First-principles data

## half-Heusler lithium zinc nitride
GGA-PBEsol results
mean atomic volume: 9.5 Å^3/atom
lab value: volume = 9.67 Å³/atom (diffraction)

## SrCaO2 (R-3m)
r²SCAN results
mean atomic volume: 15.4 Å^3/atom